Q: What does r2SCAN+rVV10 give for monoclinic sodium gold telluride (NaAuTe2) in C2/m, #12?
A: The calculated band gap is 0.00 eV.

Task: estimate the GGA-PBEsol result for trigonal CaGaGeH in P3m1, #156.
Answer: shear modulus (Hill average) 43.15 GPa, Young's modulus (Hill average) 103.1 GPa, elastic constant C11 151.2 GPa, elastic constant C12 42.02 GPa and elastic constant C13 22.61 GPa

Q: What does r²SCAN give for inverse perovskite Ti3InC?
A: The lowest optical phonon at the zone centre (negative if imaginary) is 171.3 cm⁻¹, the electron-phonon coupling constant λ is 0.290 and the electrons' mean free path at 300 K is 3.901 nm.

Task: estimate the r²SCAN result for tetragonal intermetallic KGa3 in I-4m2, #119.
Answer: volume 23.8 Å³/atom
In the lab, it shows a volume of 24.30 Å³/atom (diffraction).

Task: estimate the an optimally tuned hybrid with spin-orbit coupling result for cubic CaHfF6.
Answer: calculated band gap 13.14 eV

Q: What does HSE with 33% exact exchange give for CuInSe2, doped with 10^18 cm⁻³ Zn, grown at 400 °C with anion share 1 and copper share 1?
A: The acceptor level is 0.0386 eV.

Q: What does r²SCAN give for Heusler HfPd2Al in Fm-3m?
A: The density of states within about 0.2 eV of the Fermi level is 0.547 states/eV per atom and the mean Fermi velocity is 4.950 10⁵ m/s.

Q: What does SCAN give for 2H-silver gallium oxide in P63/mmc, #194?
A: The calculated smallest direct gap is 2.326 eV.
Experiment gives AgGaO2 (Pna21) a band gap of 2.2 eV (powder).

Q: What does GGA-PBE give for tetragonal sodium lithium chloride (NaLiCl2) in P4/mmm, #123 (remark: doubtful: it includes the strain energy of another functional's geometry)?
A: The energy of mixing from NaCl and LiCl in the Fm-3m structure is 36.00 meV/atom.

Task: estimate the PBE+D3(BJ) result for hexagonal tungsten molybdenum sulfide (W3MoS8) in P-6m2, #187 (+1.2% [0001] uniaxial strain).
Answer: static permittivity 11.8

Task: estimate the GGA-PBEsol result for hexagonal tungsten carbide (-2.4% [0001] uniaxial strain).
Answer: lattice constant a 2.912 Å, lattice constant c 2.760 Å, density 16.04 g/cm³, mean distance to the nearest neighbour 2.175 Å, shortest distance from C to its first shell of neighbours 2.175 Å and longest distance from C to its first shell of neighbours 2.175 Å
In the lab, unstrained WC (hexagonal, P-6m2) shows a = 2.9, c = 2.8 Å and a density of 15630 kg/m³.

Q: What does rev-vdW-DF2 give for hexagonal GeHCl3 in P63, #173?
A: The net moment is 0.00 μB/atom.

Q: What does r²SCAN give for a (13-41) slab of rhombohedral terbium nickel boride (TbNi12B6) in R-3m, #166 (spin polarisation off)?
A: The work function is 4.98 eV.

Task: estimate the r²SCAN result for orthorhombic intermetallic GdAg2 in Imma, #74.
Answer: calculated band gap 0.00 eV

Task: estimate the r2SCAN+rVV10 result for a (001) film of intermetallic MoPt2 (thickness of about 12 Å, with substitution of the outermost Pt by Ni).
Answer: work function 5.22 eV

Task: estimate the GGA-PBEsol result for Au in Fm-3m.
Answer: density 19.24 g/cm³, mean distance to the nearest neighbour 2.886 Å, lattice constant a 4.081 Å and mean distance from the Au site to its 12 nearest neighbours 2.886 Å
Experimentally, it has a density of 19.3 g/cm³ (pure) and a = 4.07 Å (fcc, 298 K).